Calculated properties

face-centered cubic Ag, -0.75% biaxial strain in the (001) plane by revPBE → ⟨v_F⟩ 14.12 10⁵ m/s, orientationally averaged unscreened plasma frequency 9.041 eV, Drude ħω_p (ab-plane component) 9.036 eV, Drude plasma energy ħω_p along the c axis 9.053 eV, (ρλ)_avg over directions 8.729 10⁻¹⁶ Ω m², ρ_0λ within the basal plane 8.758 10⁻¹⁶ Ω m²; vs measured: unstrained Ag (Fm-3m): plasma energy = 9.2 eV (Drude plasma energy), plasma energy = 9.01 eV (Drude fit by eye to infrared optical constants), plasma energy = 9.17 eV (Drude fit to measured dielectric function)
NiCu3 (Pm-3m) by PBEsol (remark: doubtful) → ⟨v_F⟩ 4.351 10⁵ m/s
TiMoCu2 (P-6m2) by PBEsol (remark: doubtful) → ⟨v_F⟩ 3.024 10⁵ m/s
Pt3Cu (Pm-3m), on the lattice of Au3Cu by PBEsol → ⟨v_F⟩ 3.577 10⁵ m/s, orientationally averaged unscreened plasma frequency 6.013 eV, (ρλ)_avg over directions 7.163 10⁻¹⁶ Ω m²
NiAgCu2 (I4/mmm) by revPBE → ⟨v_F⟩ 5.816 10⁵ m/s
hcp Re (P63/mmc), -1.2% biaxial strain in the (0001) plane by r²SCAN (remark: doubtful) → ⟨v_F⟩ 5.707 10⁵ m/s
TaSbS2 (P-6m2) by r²SCAN (remark: doubtful) → ⟨v_F⟩ 8.364 10⁵ m/s
L12 TiPd3, +0.8% uniaxial strain along [001] by vdW-DF-cx → ⟨v_F⟩ 2.508 10⁵ m/s, energy relative to the unstrained structure 0.552 meV/atom, uniaxial stress (tension positive) 1.490 GPa